Computed values

1. TaMn2B4 (Immm): r²SCAN maximum atomic magnetic moment μ$_{max}$ 2.35 μB, volume magnetization μ$_{0M}$ 0.88 T, modulus of the electron spin polarization P(E$_{F}$) 20 %, magnetic energy difference ΔE = E$_{other}$ − E$_{FM}$ (lowest-energy other order) 61 meV per magnetic atom
2. CuHgO$_{2}$ (C2/m): HSE06 maximum atomic magnetic moment μ$_{max}$ 0.72 μB, volume magnetization μ$_{0M}$ 0.00 T, magnetic energy difference ΔE = E$_{other}$ − E$_{FM}$ (lowest-energy other order) -19 meV per magnetic atom
3. rock-salt MnN (Fm-3m): r²SCAN maximum atomic magnetic moment μ$_{max}$ 3.30 μB, volume magnetization μ$_{0M}$ 0.00 T, modulus of the electron spin polarization P(E$_{F}$) 0.00 %, magnetic energy difference ΔE = E$_{other}$ − E$_{FM}$ (lowest-energy other order) -121 meV per magnetic atom [experiment: MnN (theta-MnN, tetragonally distorted NaCl type, I4/mmm): ordered moment 3.3 μB (for Mn, 300 K, neutron powder diffraction)]
4. Sr2ZnIrO6 (I4/m, tetragonal): r²SCAN maximum atomic magnetic moment μ$_{max}$ 1.15 μB, volume magnetization μ$_{0M}$ 0.00 T, magnetic energy difference ΔE = E$_{other}$ − E$_{FM}$ (lowest-energy other order) -50 meV per magnetic atom
5. MnCo$_{2}$Al$_{3}$ (P4/mmm): r²SCAN maximum atomic magnetic moment μ$_{max}$ 2.80 μB, volume magnetization μ$_{0M}$ 0.00 T, modulus of the electron spin polarization P(E$_{F}$) 0.00 %, magnetic energy difference ΔE = E$_{other}$ − E$_{FM}$ (lowest-energy other order) -17.9 meV per magnetic atom
6. Gd5Bi3 (P63/mcm): r²SCAN maximum atomic magnetic moment μ$_{max}$ 7.55 μB, volume magnetization μ$_{0M}$ 0.00 T, modulus of the electron spin polarization P(E$_{F}$) 0.00 %, magnetic energy difference ΔE = E$_{other}$ − E$_{FM}$ (lowest-energy other order) -17 meV per magnetic atom
7. Cu$_{2}$SnO$_{5}$ (P2): r²SCAN+rVV10 maximum atomic magnetic moment μ$_{max}$ 0.81 μB, volume magnetization μ$_{0M}$ 0.00 T, modulus of the electron spin polarization P(E$_{F}$) 0.00 %, magnetic energy difference ΔE = E$_{other}$ − E$_{FM}$ (lowest-energy other order) -55 meV per magnetic atom
8. Co6B (P4/mbm): r²SCAN maximum atomic magnetic moment μ$_{max}$ 2.01 μB, volume magnetization μ$_{0M}$ 1.68 T, modulus of the electron spin polarization P(E$_{F}$) 54 %, magnetic energy difference ΔE = E$_{other}$ − E$_{FM}$ (lowest-energy other order) 12 meV per magnetic atom
9. Fe$_{5}$Si$_{2}$S (P4/nmm): r²SCAN maximum atomic magnetic moment μ$_{max}$ 2.93 μB, volume magnetization μ$_{0M}$ 0.00 T, modulus of the electron spin polarization P(E$_{F}$) 0.00 %, magnetic energy difference ΔE = E$_{other}$ − E$_{FM}$ (lowest-energy other order) -28 meV per magnetic atom
10. orthorhombic iron tetraboride: r²SCAN (remark: the magnetic order is undecided) maximum atomic magnetic moment μ$_{max}$ 0.14 μB, volume magnetization μ$_{0M}$ 0.06 T, modulus of the electron spin polarization P(E$_{F}$) 58 %, magnetic energy difference ΔE = E$_{other}$ − E$_{FM}$ (lowest-energy other order) 2 meV per magnetic atom
11. MnAlBO$_{5}$ (Pnma): r²SCAN+U maximum atomic magnetic moment μ$_{max}$ 2.61 μB, volume magnetization μ$_{0M}$ 0.47 T, magnetic energy difference ΔE = E$_{other}$ − E$_{FM}$ (lowest-energy other order) 1 meV per magnetic atom
12. CrAlSi (I4mm): r²SCAN (remark: the magnetic order is undecided) maximum atomic magnetic moment μ$_{max}$ 1.28 μB, volume magnetization μ$_{0M}$ 0.00 T, modulus of the electron spin polarization P(E$_{F}$) 0.00 %, magnetic energy difference ΔE = E$_{other}$ − E$_{FM}$ (lowest-energy other order) -2 meV per magnetic atom
13. K$_{2}$MnP$_{2}$ (Ibam): r²SCAN (remark: the magnetic order is undecided) maximum atomic magnetic moment μ$_{max}$ 3.06 μB, volume magnetization μ$_{0M}$ 0.25 T, modulus of the electron spin polarization P(E$_{F}$) 99 %, magnetic energy difference ΔE = E$_{other}$ − E$_{FM}$ (lowest-energy other order) 3 meV per magnetic atom
14. Mn$_{4}$Ir$_{2}$Pd$_{4}$Si (P4/mmm): r²SCAN maximum atomic magnetic moment μ$_{max}$ 3.92 μB, volume magnetization μ$_{0M}$ 0.06 T, modulus of the electron spin polarization P(E$_{F}$) 11 %, magnetic energy difference ΔE = E$_{other}$ − E$_{FM}$ (lowest-energy other order) -224.7 meV per magnetic atom
15. TiGeMoO$_{6}$ (C2/m): r²SCAN+U maximum atomic magnetic moment μ$_{max}$ 0.73 μB, volume magnetization μ$_{0M}$ 0.00 T, magnetic energy difference ΔE = E$_{other}$ − E$_{FM}$ (lowest-energy other order) -151 meV per magnetic atom
16. Co$_{2}$In$_{2}$Si$_{3}$ (P-3m1): r²SCAN maximum atomic magnetic moment μ$_{max}$ 0.86 μB, volume magnetization μ$_{0M}$ 0.00 T, modulus of the electron spin polarization P(E$_{F}$) 0.00 %, magnetic energy difference ΔE = E$_{other}$ − E$_{FM}$ (lowest-energy other order) -4 meV per magnetic atom
17. BaSr$_{11}$Fe$_{8}$O$_{24}$ (P4mm): r²SCAN+U maximum atomic magnetic moment μ$_{max}$ 3.76 μB, volume magnetization μ$_{0M}$ 0.00 T, magnetic energy difference ΔE = E$_{other}$ − E$_{FM}$ (lowest-energy other order) -199 meV per magnetic atom
18. CaCoCrVSe$_{6}$ (P1): r²SCAN (remark: the magnetic order is undecided) maximum atomic magnetic moment μ$_{max}$ 2.88 μB, volume magnetization μ$_{0M}$ 0.22 T, modulus of the electron spin polarization P(E$_{F}$) 59 %, magnetic energy difference ΔE = E$_{other}$ − E$_{FM}$ (lowest-energy other order) 0.0 meV per magnetic atom
19. Y$_{3}$WO$_{7}$ (Cmcm): r²SCAN+U (remark: the magnetic order is undecided) maximum atomic magnetic moment μ$_{max}$ 0.45 μB, volume magnetization μ$_{0M}$ 0.08 T, magnetic energy difference ΔE = E$_{other}$ − E$_{FM}$ (lowest-energy other order) 0.0 meV per magnetic atom
20. Lu$_{2}$VO$_{5}$ (Pnma): r²SCAN+U maximum atomic magnetic moment μ$_{max}$ 0.72 μB, volume magnetization μ$_{0M}$ 0.00 T, magnetic energy difference ΔE = E$_{other}$ − E$_{FM}$ (lowest-energy other order) -3 meV per magnetic atom
21. Sr3VSb3 (I-4m2): r²SCAN (remark: the magnetic order is undecided) maximum atomic magnetic moment μ$_{max}$ 2.39 μB, volume magnetization μ$_{0M}$ 0.00 T, modulus of the electron spin polarization P(E$_{F}$) 0.00 %, magnetic energy difference ΔE = E$_{other}$ − E$_{FM}$ (lowest-energy other order) -1 meV per magnetic atom
22. Nb$_{2}$Te (P4/nmm): r²SCAN (remark: the magnetic order is undecided) maximum atomic magnetic moment μ$_{max}$ 0.06 μB, volume magnetization μ$_{0M}$ 0.01 T, modulus of the electron spin polarization P(E$_{F}$) 13 %, magnetic energy difference ΔE = E$_{other}$ − E$_{FM}$ (lowest-energy other order) 0.0 meV per magnetic atom
23. BaLaO (P4/nmm): PBEsol maximum atomic magnetic moment μ$_{max}$ 0.22 μB, volume magnetization μ$_{0M}$ 0.00 T, modulus of the electron spin polarization P(E$_{F}$) 0.00 %, magnetic energy difference ΔE = E$_{other}$ − E$_{FM}$ (lowest-energy other order) -6 meV per magnetic atom
24. VReO$_{4}$ (C2/m): r²SCAN maximum atomic magnetic moment μ$_{max}$ 1.17 μB, volume magnetization μ$_{0M}$ 0.00 T, modulus of the electron spin polarization P(E$_{F}$) 0.00 %, magnetic energy difference ΔE = E$_{other}$ − E$_{FM}$ (lowest-energy other order) -53 meV per magnetic atom
25. La$_{4}$Cu$_{3}$MoO$_{12}$ (P2$_{1}$/m): r²SCAN+U (remark: the magnetic order is undecided) maximum atomic magnetic moment μ$_{max}$ 0.62 μB, volume magnetization μ$_{0M}$ 0.00 T, magnetic energy difference ΔE = E$_{other}$ − E$_{FM}$ (lowest-energy other order) -42 meV per magnetic atom
26. Na$_{3}$MnO$_{4}$ (Pmn2$_{1}$): r²SCAN+U (remark: the magnetic order is undecided) maximum atomic magnetic moment μ$_{max}$ 1.57 μB, volume magnetization μ$_{0M}$ 0.20 T, magnetic energy difference ΔE = E$_{other}$ − E$_{FM}$ (lowest-energy other order) 0.0 meV per magnetic atom
27. chromium difluoride (CrF$_{2}$) (P4$_{2}$/mnm): r²SCAN maximum atomic magnetic moment μ$_{max}$ 3.14 μB, volume magnetization μ$_{0M}$ 1.12 T, magnetic energy difference ΔE = E$_{other}$ − E$_{FM}$ (lowest-energy other order) 2 meV per magnetic atom [experiment: CrF2 (distorted rutile, P21/c): ordered moment 3.96 μB (for Cr)]
28. Ba2NiWO6 (Fm-3m): r²SCAN maximum atomic magnetic moment μ$_{max}$ 1.68 μB, volume magnetization μ$_{0M}$ 0.00 T, magnetic energy difference ΔE = E$_{other}$ − E$_{FM}$ (lowest-energy other order) -21 meV per magnetic atom [experiment: ordered moment 2.3 μB (perovskite, for Ni, neutron diffraction)]
29. Ca$_{2}$AgO$_{3}$ (C2/c): r²SCAN maximum atomic magnetic moment μ$_{max}$ 0.36 μB, volume magnetization μ$_{0M}$ 0.00 T, magnetic energy difference ΔE = E$_{other}$ − E$_{FM}$ (lowest-energy other order) -2 meV per magnetic atom
30. CoHfSnO$_{6}$ (P-1): r²SCAN+U+rVV10 maximum atomic magnetic moment μ$_{max}$ 1.00 μB, volume magnetization μ$_{0M}$ 0.00 T, magnetic energy difference ΔE = E$_{other}$ − E$_{FM}$ (lowest-energy other order) -13 meV per magnetic atom
31. AgNi$_{2}$TeO$_{6}$ (P1): r²SCAN+U maximum atomic magnetic moment μ$_{max}$ 1.69 μB, volume magnetization μ$_{0M}$ 0.10 T, magnetic energy difference ΔE = E$_{other}$ − E$_{FM}$ (lowest-energy other order) -26 meV per magnetic atom
32. B-phase vanadium(IV) oxide: r²SCAN+rVV10 maximum atomic magnetic moment μ$_{max}$ 1.01 μB, volume magnetization μ$_{0M}$ 0.35 T, modulus of the electron spin polarization P(E$_{F}$) 100 %, magnetic energy difference ΔE = E$_{other}$ − E$_{FM}$ (lowest-energy other order) 11.2 meV per magnetic atom